Calculated properties

| formula | space group | system | functional | remark | result | lab value |
|---|---|---|---|---|---|---|
| BaLa3Mn4O12 | Im-3m | - | HSE06 | - | theoretical band gap 0.00 eV | - |
| tetragonal Ca₂MgGa₄Al₃ | P4̄m2 | - | r2SCAN | - | N_3d(E_F) of Ca in states/(eV·Ca atom) 0.17; N_4s(E_F) of Ga in states/(eV·Ga atom) 0.040; N_4p(E_F) of Ga in states/(eV·Ga atom) 0.24; N_3p(E_F) of Al in states/(eV·Al atom) 0.11 | - |
| RhPS4 | P-1 | - | HSE06 | - | theoretical direct band gap 2.21 eV; theoretical E_gap with SO coupling 2.11 eV | - |
| triclinic Ag₂Au₃Sn₂ | P1̄ | - | r2SCAN | - | cell volume per atom 20.1 Å³ per atom | - |
| rutile NiO₂ | - | double counting: following, bands: r2scan, kelvin: 600 | r²SCAN+DMFT at 600 K | - | proportion of states on the magnetic ions at the poorer edge of the DMFT band gap, defined as 0 if the gap is absent or set by a broad band 0.00 % | - |
| rhombohedral KLi₆RuO₆ | R3̄m | - | r2SCAN | - | hull distance 0.0 meV/atom; cohesive energy of the solid 4.26 eV atom⁻¹; ρ_calc 3.40 g cm⁻³ | - |
| La2MgRh0.75Ti0.25O6 | P21/c | random alloy | r2SCAN | - | mean absolute spin magnetic moment within Rh atomic spheres 0.52 μB | - |
| orthorhombic YIrGa | Pnma | - | r2SCAN | - | Y 4d orbital occupancy per atom 2.0; occupied Y 4d band center relative to the Fermi level -2.55 eV; Ir 5d orbital occupancy per atom 8.1; occupied Ir 5d band center relative to the Fermi level -2.54 eV; Ga 4s orbital occupancy per atom 1.2; occupied Ga 4s band center relative to the Fermi level -6.99 eV | - |
| triclinic BaC₂O₄ | P1̄ | - | r2SCAN | - | hull distance 77 meV/atom; cohesive energy of the solid 6.06 eV atom⁻¹; ρ_calc 3.72 g cm⁻³ | - |
| trigonal Mg₂AlN₂ | P3̄m1 | spin-orbit: if heavy | anisotropic Eliashberg theory in r²SCAN | - | anisotropic Migdal–Eliashberg critical temperature T_c (r²SCAN, SOC-corrected where applicable) 0.0 K | - |
| tetragonal HfMo₂Al₂ | P4/mbm | - | r2SCAN | - | theoretical E_gap with SO coupling 0.00 eV | - |
| cubic NpP₂O₇ | - | neutral O-site vacancy (V_O), 4b site (0.5, 0.5, 0.5), under O-rich conditions | r2SCAN | Another defect let the crystal relax to a form that is 5 meV per atom lower, so the crystal is unstable at 0 K, and these numbers are for the undistorted form | defect formation energy without geometry optimisation 5.46 eV; change in total magnetic moment 0.0 μB | - |
| tetragonal TaWMo₂ | P4/mmm | - | r2SCAN | - | electric field gradient V_zz at Ta 4.34 ×10²¹ V/m²; Ta-site field-gradient asymmetry parameter 0.00; size of the Ta NMR quadrupolar coupling C_Q 333 MHz; highest Ta NQR frequency 71.4 MHz; electric field gradient V_zz at W -4.89 ×10²¹ V/m²; W-site field-gradient asymmetry parameter 0.00 | - |
| monoclinic Ba₃Au₄Ge₂ | C2/m | - | r2SCAN | - | imaginary dielectric function ε_2 (interband only) at 3 eV 3.9; imaginary dielectric function ε_2 (interband only) at 5 eV 7.2 | - |
| orthorhombic Li₂SiO₃ | Cmc2₁ | - | r²SCAN with spin–orbit coupling | - | r²SCAN bandgap including SOC 6.07 eV | - |
| orthorhombic Ti₂O₃ | Pbcn | start: r²SCAN | G0W0 from r²SCAN | - | energy separation between spin-up and spin-down conduction band edges from one-shot GW on r2SCAN 0.00 eV; quasiparticle spin splitting of the VB edge in r²SCAN-based G_0W_0 0.00 eV | - |
| tetragonal MgMnGa₂ | P4/mmm | (102) surface plane | r2SCAN | - | γ_surf 0.84 J/m² | - |
| CLYC (Cs₂LiYCl₆) | - | - | r²SCAN and r²SCAN+rVV10 | - | electronic part of the relative permittivity (ε_el) 2.87; lattice contribution to the static dielectric constant 5.48; optical index n 1.69; birefringence δ 0.000; R (below E_g) 0.066; electronic polarisability 25.6 Å³ per formula unit | refractive index 1.81 (at 305 nm) |
| In2GaTe2Se | P-3m1 | +1.5% biaxial strain in the (11-20) plane | HSEsol | doubtful | electronic DOS in a window of about ±0.2 eV centered on the Fermi energy 0.412 states/eV per atom | - |
| monoclinic VAu₄ | C2/m | - | r2SCAN | - | electronic DOS in a window of about ±0.4 eV centered on the Fermi energy 0.450 states/eV per atom; largest local magnetic moment (spin contribution) 2.444 μB | VAu4 (I4/m): ordered moment 1 μB (for V, pulsed-field magnetization) |
| AgSn2Se3S | R-3m | - | r²SCAN+rVV10 | - | volume-normalized absorption cross section of a small nanosphere in water (400–700 nm) 6.3 μm²/μm³; volume-normalized absorption cross section of a small nanosphere in water (700–1350 nm) 3.2 μm²/μm³ | - |
| alpha-AgI₃O₈ | - | O self-interstitial (Oᵢ), chemical potential limit: equilibrium with host decomposition phases | r²SCAN with HSE06 band edges | - | formation energy at the VBM for charge state +1 0.30 eV; formation energy at the VBM for charge state -1 2.37 eV; formation energy at the VBM for charge state -2 3.93 eV | - |
| cubic ZrCu₅ | F4̄3m | (100) surface plane, terminated by 2 Cu, with Zr beneath | r2SCAN | - | work function Φ 4.55 eV | - |
| Pd3Sn2S2 | I213 | - | r2SCAN | - | density of states at the Fermi level with spin-orbit coupling 0.35 per eV per atom | - |
| rhombohedral ZnAlAsSe | R3m | As-site vacancy (V_As), growth conditions most conducive to defect formation | r²SCAN with HSE06 band edges | further charges may be stable | formation energy at the VBM for charge state +3 1.01 eV; formation energy at the VBM for charge state +2 1.66 eV; formation energy at the VBM for charge state +1 2.09 eV; formation energy at the VBM for charge state 0 3.32 eV; formation energy at the VBM for charge state -1 4.51 eV; formation energy at the VBM for charge state -2 6.99 eV | - |
| tetragonal BaZrN₂ | P4/nmm | Ba on the Zr site (Ba_Zr) | r²SCAN with HSE06 band edges | - | ZPL energy for hole capture by the -2 charge state 1.40 eV; lattice relaxation energy for hole capture by the -2 charge state 0.48 eV; ⟨ħω⟩ (h⁺ capture, initial q = -2) 35 meV; lower bound on the Huang–Rhys factor S for hole capture in charge state -2 13.8; classical activation barrier to radiationless hole capture at a centre of charge -2 0.45 eV; photoluminescence peak energy for radiative recombination of a valence-band hole with the defect in charge state -2 0.93 eV | - |
| rhombohedral Sr₂PtLi | R3m | - | rMS-RPBEl | doubtful | average Fermi velocity 4.338 10⁵ m/s | - |
| trigonal Y₂ZrN₃ | P3̄m1 | - | r2SCAN | - | shortest Zr–N bond length 2.32 angstrom; shortest Y–N bond length 2.40 angstrom | - |
| orthorhombic CsTl₂AgCl₄ | Cmcm | - | r²SCAN+rVV10 | - | hole effective mass along the c axis 0.77 m_0; effective mass of holes in the a direction 1.2 m_0; hole mass along the b-axis 7.5 m_0 | - |
| triclinic CF₅NS₂ | P1̄ | under biaxial strain of +2% in the (100) plane, other dimensions fixed | HSE06+D3 | - | theoretical band gap 4.77 eV | - |
| hexagonal Ba₃Sr₃Ca | P6₃/m | - | r2SCAN | - | d ln M/d ln V -0.18; incompressibility K 10.9 GPa | - |
| orthorhombic La₄Ni₃Sn₈ | Pmm2 | - | r2SCAN | metallic, and in good metals electrons carry most of the heat | Pugh ratio (K/G) 1.87; longitudinal sound velocity 4.08 km s⁻¹; transverse speed of sound 2.28 km s⁻¹; mean acoustic wave velocity 2.54 km s⁻¹; Debye temperature 259 K; minimum lattice thermal conductivity 0.56 W/(m K) | - |